Computed values

DFT (r2SCAN) gives the (10-1) surface plane of monoclinic AgCNS (outermost layer a half-occupied layer of Ag2N2, subsurface C) a calculated surface electronic gap of 2.69 eV. DFT (r2SCAN) predicts that sodium lithium ruthenium fluoride (NaLi2RuF6) (space group #146) has a shortest Li–F bond length of 1.89 Å, a shortest Ru–F bond length of 1.99 Å and a shortest Na–F bond length of 2.19 Å. DFT (r2SCAN) predicts that intermetallic CaIrZnAl (space group #36) has a Ca 3d projected DOS at the Fermi level (states/eV per Ca atom) of 0.37, an Ir 5d projected DOS at the Fermi level (states/eV per Ir atom) of 0.44, a Zn 3d projected DOS at the Fermi level (states/eV per Zn atom) of 0.013 and an Al 3p projected DOS at the Fermi level (states/eV per Al atom) of 0.70. r²SCAN+rVV10 with HSE06 band edges predicts that a Li substitutional on Mg in ordered Mg0.75Hg0.25Se (space group #215) (at the defect's most favorable μ limit) has a defect formation energy at the valence band maximum (q = +1) of 0.59 eV, a defect formation energy at the valence band maximum (q = 0) of 1.01 eV and a defect formation energy at the valence band maximum (q = -1) of 1.65 eV. DFT (r2SCAN) gives silver nickel lead oxide (Ag2NiPbO4) (space group #10) (at the lattice parameters of Na2NiPbO4) a calculated band gap of 0.0 eV. PBEsol with spin–orbit coupling predicts that scandium platinum silicide (ScPt5Si) (space group #123) has an EPC constant λ of 0.19, a proportion of the total e-ph coupling strength λ carried by the three lowest-lying branches of 29 %, a superconducting transition temperature of 0.00 K, a Tc^aniso of 0.00 K, an electronic heat capacity coefficient renormalised by electron-phonon coupling of 8.3 mJ/(K² mol of formula units) and a total DOS at the Fermi level (both spins) of 0.42 per eV per atom. DFT (r2SCAN) predicts that the (100) surface of Fe4Ir (space group I4/m) (ending in Fe over Fe and Ir) has a Fe magnetic moment (topmost sites, within atomic spheres) of 3.13 μB and an Ir magnetic moment (topmost sites, within atomic spheres) of 0.78 μB. HISS predicts that cesium zinc bismuth arsenide (CsZn4BiAs2) (space group #123) (ε = +2% along [001], all other strain components zero) has a total energy per atom referenced to zero strain of 1.484 meV atom⁻¹ and a uniaxial stress σ (positive in tension) of 0.918 GPa. RPBE predicts that rock-salt SSc (space group #225) (compare: structure) has a DFT-RPBE band gap energy Eg of 0.00 eV. Experimentally, it has a band gap of 0 eV (metallic, no gap). DFT (r2SCAN) predicts that cadmium gallium oxide (Cd4Ga2O7) (space group #194) has an incompressibility of 132 GPa. hybrid DFT (HSE06) gives magnesium platinum oxide (Mg2PtO4) (space group #74) a calculated minimum direct energy gap of 2.90 eV and a calculated electronic band gap Eg with SOC included of 2.97 eV. DFT (r2SCAN) predicts that the (11-20) surface plane of intermetallic BaLaAu2Sn2 (space group #164) (film 4.8 angstroms in thickness) has a surface energy σ of 0.8 J/m^2.